- Au₂In₂Sb (P3̄m1), (0001) biaxial strain, ε = -1%: DFT (r2SCAN) volume 24.0 Å3/atom
- CuMnRbTe₂ (I4̄m2), +2.4% strain applied along the [001] axis: DFT (r2SCAN) volume 29.7 Å3/atom
- InTi₂W (P4/mmm): optB86b-vdW volume 17.3 Å3/atom
- HfTi2Al5 (I4/mmm): DFT (r2SCAN) volume 16.4 Å3/atom
- AlLa₁₂Ni₅ (Immm): DFT (r2SCAN) volume 28.6 Å3/atom
- Pt₇Ru₂ (P3̄1m): HISS volume 14.6 Å3/atom
- Al₃Mg₃NiSi₂ (P6̄2m): DFT (r2SCAN) volume 16.4 Å3/atom
- Nb2SnC MAX phase (P63/mmc): DFT (r2SCAN) volume 15.9 Å3/atom
- AlPtTm (Pnma): DFT (r2SCAN) volume 18.9 Å3/atom
- AlGeZr₆ (F4₁32): DFT (r2SCAN) volume 20.9 Å3/atom
- alpha-iron orthosilicate: HSE06+D3 (remark: D3 may have made this false) volume 10.7 Å3/atom; vs lab value: volume 10.91 Å³/atom (77 K, diffraction)
- CuMg₁₄O₁₆Zn (Pmmm): DFT (r2SCAN) volume 9.3 Å3/atom